Fe$_{2}$Ir (Cmcm)
functional: DFT (r2SCAN)
C44: 61.1 GPa
C55: 143 GPa
C66: 133 GPa

K$_{2}$PtNpO$_{6}$ (I4/mmm)
functional: DFT (r2SCAN)
imaginary part of the interband dielectric function at 3 eV: 1.9
imaginary part of the interband dielectric function at 5 eV: 2.4

2H-MoS2 (P63/mmc), Nb on Mo's site, in the growth that favours it most
functional: r2SCAN+rVV10 with HSE06 band edges
remark: The perfect crystal gains by a distortion that a defect or a carrier set off in another calculation, so it is probably unstable at 0 K, and these numbers are for the undistorted form
ΔH$_{f}$ (E$_{F}$ = E$_{VBM}$ + E$_{g}$/2): -0.32 eV

half-Heusler MnPtSn (F-43m)
functional: revPBE
Mn spin magnetic moment m$_{s}$: 3.85 μ_B
experiment: ordered moment = 3.52 μB (cubic half-Heusler, for Mn, 2 K, powder neutron diffraction)